At the DFT (r2SCAN) level, RuY₃Se₂ (Immm, orthorhombic) shows a volume of 24.1 Å³ per atom. At the BLYP level, hexagonal close-packed Li shows a volume of 19.9 Å³ per atom. Experiment gives Li (P63/mmc) a volume of 21.34 Å³/atom (78 K, diffraction). According to r2SCAN+rVV10, Zr₂Ca₃O₇ (Cmc2₁, orthorhombic) has a volume of 13.4 Å³ per atom. At the r2SCAN+U level, Fr2PuO2Br4 (P21/c) shows a volume of 35.8 Å³ per atom.